First-principles data

When Sn$_2$Ti$_2$K$_2$O$_7$ (P-3m1) is calculated with r2SCAN meta-GGA, the average volume per atom is 18.2 A^3/atom.
We ran MACE-MPA-0+D3(BJ) (machine-learned potential) on a 2D sheet of Janus SnSSe (P3m1) (3L) and found that its cleavage energy is 0.38 J/m².
We ran r2SCAN meta-GGA on Ti$_2$Ac$_2$O$_7$ (Fd-3m) and found that its mass per unit volume is 7.31 g/cm3, its energy relative to the most stable decomposition products is 145 meV atom⁻¹ and its cohesive energy per atom is 6.79 eV atom⁻¹.
When K2HgF6 (Fm-3m) is calculated with r2SCAN meta-GGA, the mass per unit volume is 4.38 g/cm3, the energy relative to the most stable decomposition products is 34 meV atom⁻¹ and the cohesive energy per atom is 2.79 eV atom⁻¹.
When LiBa2ScPb2 (P-4m2) is calculated with r2SCAN meta-GGA, the mass per unit volume is 6.05 g/cm3, the energy relative to the most stable decomposition products is -46 meV atom⁻¹ and the cohesive energy per atom is 3.24 eV atom⁻¹.
We ran r²SCAN+rVV10 on VCrS$_3$ (R3c) and found that its mass per unit volume is 3.86 g/cm3, its cohesive energy per atom is 4.70 eV atom⁻¹ and its density of states at the Fermi energy is 0.09 per eV per atom.
When Mo (Im-3m) (at 5 GPa) is calculated with vdW-DF-C09, the average volume per atom is 15.2 A^3/atom. In the lab, Mo (Im-3m) at ambient pressure shows a volume of 15.59 Å³/atom (diffraction).
When antiperovskite Ca$_3$SbN is calculated with HSE06 hybrid DFT, the theoretical smallest valence-to-conduction band separation at the same k-point is 1.10 eV.
When Na5Ir3O12 (R-3) is calculated with r2SCAN meta-GGA, the mass per unit volume is 6.38 g/cm3, the energy relative to the most stable decomposition products is 105 meV atom⁻¹, the cohesive energy per atom is 4.13 eV atom⁻¹ and the density of states at the Fermi energy is 0.45 per eV per atom.
We ran r²SCAN+rVV10 on RhLi$_2$Sb (F-43m) and found that its magnetic moment per atom is 0.00 μB per atom.
We ran DFT (PBE) on HfOS (P4/nmm) and found that its B$_0$ is 174 GPa.
When Ca$_2$SrBr$_6$ (P-31m) is calculated with DFT (PBE), the mass per unit volume is 2.99 g/cm3, the energy relative to the most stable decomposition products is 8 meV atom⁻¹ and the cohesive energy per atom is 3.61 eV atom⁻¹.
We ran r²SCAN+U on Ca2FeTaO6 (R3) and found that its mass per unit volume is 5.77 g/cm3 and its energy relative to the most stable decomposition products is 20 meV atom⁻¹.
When rock-salt NaI (at 1 GPa) is calculated with DFT (PBEsol), the average electron effective mass is 0.25 m_e.
When the (010) facet of TiSi (Cmmm) (film thickness 10.3 Å) is calculated with DFT (PBEsol), the E$_{surf}$ is 1.40 J/m².
We ran r2SCAN meta-GGA on Co$_{15}$Fe$_2$Th$_2$ (R-3m) and found that its formation enthalpy is -0.07 eV atom⁻¹.
When VWHfC$_3$ (P-3m1) is calculated with MACE-MPA-0 (machine-learned potential), the frequency of the lowest Γ-point optical mode (negative values denote imaginary frequencies) is 53.93 cm⁻¹.
We ran HSE06@PBE on rutile ZnF$_2$ (P4$_2$/mnm) (+2% (001) biaxial strain) and found that its theoretical direct band gap is 6.132 eV. Experiment gives unstrained ZnF2 (P42/mnm) a band gap of 7.0 eV.
We ran DFT (PBEsol) on Pb$_2$SrLi$_3$ (P6/mmm) and found that its theoretical electronic band gap is 0.00 eV.
We ran DFT (PBEsol) on AlB2-type NbB$_2$ (P6/mmm) and found that its density of states within about 0.2 eV of the Fermi energy is 0.333 states/eV per atom, its average electron speed at the Fermi level is 8.294 10⁵ m/s, its ħω_p (directional average) is 8.516 eV, its in-plane Drude plasma frequency is 8.450 eV, its c-axis Drude plasma frequency is 8.647 eV and its bulk resistivity × MFP, directional mean is 6.045 10⁻¹⁶ Ω m².
We ran r2SCAN meta-GGA on SnLiCsAs$_2$ (I-4m2) and found that its optical dielectric constant calculated with r2SCAN is 9.03.
When Ti$_2$CsOTe$_2$ (P4/mmm) (double counting: fixed, kelvin: 600) is calculated with PBEsol+DMFT at 600 K with no U on the anions and a fixed double counting, paramagnetic, the DMFT bandgap E$_g$ in the PM phase is 0.0 eV, the DMFT mass renormalization is 1.6, the DMFT Sommerfeld coefficient per mole of formula units is 11.3 mJ/(mol K²), the largest screened local moment along one axis from paramagnetic DMFT is 0.4 μ_B and the largest instantaneous local magnetic moment along one axis from DMFT is 1.61 μ_B.
When InHF2 (P4/mmm) (on the lattice of ScHF2) is calculated with DFT (PBE), the theoretical electronic band gap is 1.14 eV.
When SnCs$_2$Te$_3$ (C2/m) is calculated with r2SCAN meta-GGA, the theoretical electronic band gap is 1.28 eV.